DFT results

formula	space group	case	functional	remark	result	observed
TiNbPd	P4/nmm	-	r2SCAN	-	interband imaginary permittivity ε″ at 3 eV 19; interband imaginary permittivity ε″ at 5 eV 12	-
MnTi(PO4)2	No. 146	-	r2SCAN+U	-	bulk modulus 121 GPa	-
SrCrPa2O8	No. 65	-	HSE06	-	calculated band gap 2.32 eV	-
CsNa2CuO2	No. 139	-	PET-MAD-S 1.6+D3(BJ) (machine-learned potential)	-	G_H 8.51 GPa; Young's modulus (Voigt–Reuss–Hill average) 23.91 GPa; C11 66.34 GPa; C12 30.64 GPa; C13 32.18 GPa; C33 56.60 GPa	-
4H-SiC	P63mc	Ga on Si's site next to N on C's site	HSE06	-	binding energy for Ga_Si′ + N_C• -> (Ga_Si–N_C)× (positive = bound) 0.96 eV	-
Ca2Ti3O8	No. 12	Ca_i center	r2SCAN with HSE06 band edges	further charges may be stable	(+1/+2) CTL above the VBM 3.65 eV; (+1/+2) CTL below the CBM 0.77 eV	-
perovskite SrFeO3	-	-	r2SCAN+U	-	bulk modulus 165 GPa	bulk modulus = 146 GPa
YRh2Zn3	No. 63	-	r2SCAN	-	mean atomic volume 16.9 Å^3/atom	-
CaFeZrNbO7	Cc	-	r2SCAN+U	-	net magnetization 0.00 Bohr magnetons per atom	-
ordered Hf0.5Ti0.5S2	No. 10	electron transport	HSE06 + SOC	-	thermoelectric power (TEP) at 900 K with doping of 1e+18 per cubic centimetre -572 μV K⁻¹; thermoelectric power (TEP) at 900 K with doping of 1e+19 per cubic centimetre -553 μV K⁻¹; thermoelectric power (TEP) at 900 K with doping of 1e+20 per cubic centimetre -360 μV K⁻¹; thermoelectric power (TEP) at 900 K with doping of 1e+21 per cubic centimetre -178 μV K⁻¹	-
SrEuBr2F2	No. 99	-	r2SCAN+rVV10	-	hull distance 0.0 meV atom⁻¹; cohesive energy E_c 4.89 eV/atom; density ρ 5.70 g/cc	-
CaAg2ZrF8	No. 47	-	r2SCAN + SOC	-	VB spin splitting 0.00 meV; valence-band spin-splitting constant 0.00 eV Å; conduction-band spin splitting Δ_c 0.00 meV; k-linear conduction-band spin-splitting coefficient 0.00 eV Å	-
ordered Mg0.8Zn0.2O	No. 12	at 600 kelvin	r2SCAN	-	phonon thermal conductivity (κ_ph) 7.8 W/m-K; lattice thermal conductivity without isotope scattering 7.9 W/m-K; phonon thermal conductivity for a grain size of 100 nm 5.8 W/m-K; lattice thermal diffusivity 1.9 mm²/s; isochoric heat capacity per unit volume 4.10 MJ/(m³ K); heat-capacity-weighted anharmonic phonon linewidth as a percentage of frequency 3.5	-
IrBi3	No. 204	-	r2SCAN+rVV10	-	solar absorptance of an opaque sample 42 %; daylight transmittance of a 10 nm film 14 %; avg. Im ε_inter for λ from 800 to 2500 nm 23	-
Ba4AsPO	No. 63	-	HSE06	-	calculated direct gap E_g^dir 1.26 eV; calculated energy gap including spin-orbit interaction 1.21 eV	-
wurtzite AlN	P63mc	C on N's site next to Zn on Al's site	HSE06	C_N–Zn_Al(+3) has rearranged away from the named sites	(0/+3) CTL above the VBM 1.07 eV; (0/+3) CTL below the CBM 4.53 eV	-